Simulation summary

At the SevenNet-l3i5 (machine-learned potential) level, ordered In$_{0.8}$Al$_{0.2}$P$_{0.2}$Sb$_{0.8}$ (R3m, no. 160) (remark: without LO-TO splitting) shows a highest optical phonon frequency at Γ of 298 cm^-1.
According to GGA-PBEsol, SrMg$_2$SbBi (P3m1, no. 156) (remark: without LO-TO splitting) has a highest optical phonon frequency at Γ of 233 cm^-1.
According to BLYP, zircon-type NdVO$_4$ (remark: without LO-TO splitting) has a highest optical phonon frequency at Γ of 843 cm^-1. As measured, NdVO4 (I41/amd) has a highest zone-centre phonon of 871 cm⁻¹ (zircon, single crystal, 298 K, A1g, highest Raman-active mode).
According to GGA-PBEsol, MgLaNi$_2$Sb$_2$ (P$\bar{3}$m1, no. 164) (constrained to the MgLaNi$_2$As$_2$ lattice) (remark: without LO-TO splitting) has a highest optical phonon frequency at Γ of 341 cm^-1.
At the r²SCAN level, CsCoS$_2$ (Immm, no. 71) (-2.4% axial strain in the [001] direction) (remark: without LO-TO splitting) shows a highest optical phonon frequency at Γ of 395 cm^-1.
According to r²SCAN+rVV10, B1 BaTe (remark: without LO-TO splitting) has a highest optical phonon frequency at Γ of 98 cm^-1.
At the GGA-PBEsol level, ordered Ba$_{0.5}$Sr$_{0.5}$CdSi$_{0.75}$Ge$_{0.25}$ (I4mm, no. 107) (remark: without LO-TO splitting) shows a highest optical phonon frequency at Γ of 233 cm^-1.
According to r²SCAN+rVV10, BaTiS$_4$ (C2/c, no. 15) (remark: without LO-TO splitting) has a highest optical phonon frequency at Γ of 508 cm^-1.
According to r²SCAN, CaAg2 (Imma) (+3% biaxial strain in the (010) plane, other dimensions held) (remark: without LO-TO splitting) has a highest optical phonon frequency at Γ of 180 cm^-1.
At the HSE06 level, WAl$_2$ (Cmcm, no. 63) (remark: without LO-TO splitting) shows a highest optical phonon frequency at Γ of 434 cm^-1.
At the r²SCAN level, Y$_4$PdZn (P4/mmm, no. 123) (remark: without LO-TO splitting) shows a highest optical phonon frequency at Γ of 158 cm^-1.
According to r²SCAN, Pd$_2$In$_3$ (P$\bar{3}$m1, no. 164) (-2.4% axial strain in the [0001] direction) (remark: doubtful: the k-mesh, or the interpolation on it, may be too coarse; without LO-TO splitting) has a highest optical phonon frequency at Γ of 198 cm^-1.
At the GGA-PBEsol level, Cs2GeF2Cl4 (I4/mmm) (+3% biaxial strain in the (001) plane, other dimensions held) (remark: without LO-TO splitting) shows a highest optical phonon frequency at Γ of 582 cm^-1.
According to r²SCAN, AgBC$_4$N$_4$ (P$\bar{4}$3m, no. 215) (remark: without LO-TO splitting) has a highest optical phonon frequency at Γ of 2321 cm^-1.
At the SevenNet-0 (machine-learned potential) level, Sc3CoNi2 (P4/mmm) (remark: without LO-TO splitting) shows a highest optical phonon frequency at Γ of 210 cm^-1.
At the r²SCAN level, LiTiTe$_2$ (P$\bar{3}$m1, no. 164) (remark: without LO-TO splitting) shows a highest optical phonon frequency at Γ of 282 cm^-1.
According to MACE-MPA-0 (machine-learned potential), CdZn4SeTe4 (Imm2) (remark: without LO-TO splitting) has a highest optical phonon frequency at Γ of 197 cm^-1.
According to r²SCAN, Ba2BiSbO6 (R-3) (remark: without LO-TO splitting) has a highest optical phonon frequency at Γ of 685 cm^-1.
At the r²SCAN level, Ga$_3$PSb$_2$ (P3m1, no. 156) (remark: without LO-TO splitting) shows a highest optical phonon frequency at Γ of 345 cm^-1.
At the r²SCAN level, SnV$_4$S$_8$ (F$\bar{4}$3m, no. 216) (remark: without LO-TO splitting) shows a highest optical phonon frequency at Γ of 415 cm^-1.
At the EAM (force field) level, PtPd$_5$ (C2/m, no. 12) (remark: without LO-TO splitting) shows a highest optical phonon frequency at Γ of 218 cm^-1.
According to r²SCAN, CuAlTeS (Cc, no. 9) (remark: without LO-TO splitting) has a highest optical phonon frequency at Γ of 413 cm^-1.
At the GGA-PBEsol level, Ga$_5$AlP$_2$As$_4$ (R3, no. 146) (+2.4% axial strain in the [1$\bar{1}$00] direction) (remark: without LO-TO splitting) shows a highest optical phonon frequency at Γ of 402 cm^-1.
At the LDA level, delafossite CuInO2 (R-3m) (+3.6% shear strain between [11-20] and [1-100]) (remark: without LO-TO splitting) shows a highest optical phonon frequency at Γ of 676 cm^-1. In experiments on unstrained CuInO2 (3-layer polytype, R-3m), the highest zone-centre phonon is 678 cm⁻¹ (powder, Raman).
According to GGA-PBEsol, Ag$_3$CuAl$_6$ (P$\bar{3}$m1, no. 164) (remark: without LO-TO splitting) has a highest optical phonon frequency at Γ of 357 cm^-1.
At the r²SCAN level, Cu$_2$CdGeSeSTe$_2$ (Cm, no. 8) (remark: without LO-TO splitting) shows a highest optical phonon frequency at Γ of 312 cm^-1.
At the r²SCAN level, Pb$_7$S$_2$Se$_3$Te$_2$ (R3m, no. 160) (remark: without LO-TO splitting) shows a highest optical phonon frequency at Γ of 236 cm^-1.
At the HSE06 level, Cs$_2$MoOBr$_5$ (I4mm, no. 107) (biaxially strained by +1.5% in the (001) plane) (remark: without LO-TO splitting) shows a highest optical phonon frequency at Γ of 1023 cm^-1.
According to PET-OMat-S (machine-learned potential), ordered WAl$_{0.5}$Ga$_{0.5}$S$_4$ (Cm, no. 8) (remark: without LO-TO splitting) has a highest optical phonon frequency at Γ of 435 cm^-1.
At the r²SCAN level, BiIn$_2$IrO$_8$ (Cmmm, no. 65) (remark: without LO-TO splitting) shows a highest optical phonon frequency at Γ of 750 cm^-1.
According to EAM (force field), WMo$_5$ (Cmmm, no. 65) (remark: without LO-TO splitting) has a highest optical phonon frequency at Γ of 282 cm^-1.